Computed values

Q: What does PBE+D3(BJ) give for a free-standing 2D crystal of PtSe2 (platinum(IV) selenide) (2L, θ = 0°, Se aligned over a deeper Se atom)?
A: The theoretical smallest direct gap is 0.782 eV.

Q: What does r²SCAN give for monoclinic NaCrNbO5 (C2/c)?
A: The largest spin moment on one atom is 1.820 μB.

Task: estimate the PET-MAD-S 1.6 (machine-learned potential) result for ScInN2 (R-3m).
Answer: lowest optical phonon at the zone centre (negative if imaginary) 155.8 cm⁻¹

Q: What does VASP (PBEsol) give for magnesium-doped CuAlO2 with a dopant concentration of 10^16 cm⁻³, grown at 1100 °C with anion and copper shares of 1 and 0.5 respectively (remark: a lower limit)?
A: The log10 of the solubility per cm³ is 21.50.

Q: What does revPBE give for a (100) slab of tetragonal ZrO2 (zirconium oxide) (P4_2/nmc) (7.2 Å slab)?
A: The theoretical band gap is 3.56 eV.
Experiment gives bulk ZrO2 (tetragonal, P42/nmc) a band gap of 5.8 eV.

Task: estimate the full matrix elements in PBEsol, on HSE06's bands result for trigonal Rb2ScInO4 (P-3m1) (carriers: electrons).
Answer: electron mobility from full matrix elements 60 cm²/(V s)

Q: What does DFT-LDA give for L12 ScPt3?
A: The volume is 15.1 Å³/atom.
Measurements on ScPt3 (Pm-3m) find a volume of 15.50 Å³/atom (diffraction).

Task: estimate the MACE-MPA-0 (machine-learned potential) result for ZrNbN (P3m1).
Answer: bulk modulus 175 GPa

Q: What does r²SCAN give for orthorhombic Cs2ThSe3 (Cmcm)?
A: The magnetic moment is 0.00 μB/atom.

Task: estimate the HSE result for SrI2 (I4/m).
Answer: theoretical band gap 5.08 eV

Task: estimate the HSE result for Rb2Zn2TeS4 (C2/m).
Answer: theoretical least direct gap 2.75 eV

Task: estimate the r²SCAN result for orthorhombic MoMn2FeB (Cmcm).
Answer: largest atomic moment 3.64 μB, magnetisation 0.00 T, size of the spin polarisation at Fermi level 0.0 % and lead of parallel spins over the best other order -207 meV per magnetic atom

Task: estimate the GGA-PBE result for orthorhombic Co2C (Pnnm).
Answer: largest atomic moment 0.96 μB and magnetisation 0.83 T

Task: estimate the r2SCAN+rVV10 result for rhombohedral CaBiO2Cl (R-3m).
Answer: exfoliation energy 16.0 meV/Å²

Task: estimate the r²SCAN result for tetragonal ZrIr4Be (P4/nmm).
Answer: volume 14.0 Å³/atom

Task: estimate the PET-MAD-S 1.6 (machine-learned potential) result for B3 beryllium telluride (+3.6% isotropic strain within the (110) plane).
Answer: mean lattice thermal conductivity at 300 K 44.80 W/(m K) and mean lattice thermal conductivity at 300 K with a single isotope of each element 57.24 W/(m K)